Reported measurements

Task: give the experimental result for NaFeO2 (Pna21, Z = 4, diffraction).
Answer: cell volume V 217.6 Å³, or 13.60 Å³ per atom

Task: give the experimental result for SiV3 (A15, Pm-3n, 8 atoms per cell, with 1.3% Fe, Mn).
Answer: cell volume V 105.2 Å³, or 13.14 Å³ per atom